In the gas phase, rubidium (Rb) has an electron affinity of 47 kJ/mol as a free atom.

For strontium (Sr), the electron affinity is 5.0 kJ/mol.

The element yttrium (Y) has an electron affinity of 30 kJ/mol.

The electron affinity of the zirconium (Zr) atom is 42 kJ/mol.

The measured electron affinity of niobium (Nb) is 89 kJ/mol.

In the gas phase, molybdenum (Mo) has an electron affinity of 72 kJ/mol as a free atom.

What is the electron affinity of ruthenium (Ru)? It is 101 kJ/mol.

Rhodium (Rh)'s electron affinity is 110 kJ/mol.

Palladium (Pd)'s electron affinity is 54 kJ/mol.

What is the electron affinity of silver (Ag)? It is 126 kJ/mol.